We ran a learned potential, at 300 K with vibrations, on a structure that the potential relaxed and DFT didn't on BN [Amm2, #38] and found that its MLIP atomic volume at 300 K with phonon contributions is 7.99 Å³/atom. Measurements on BN (F-43m) find a volume of 5.91 Å³/atom (diffraction).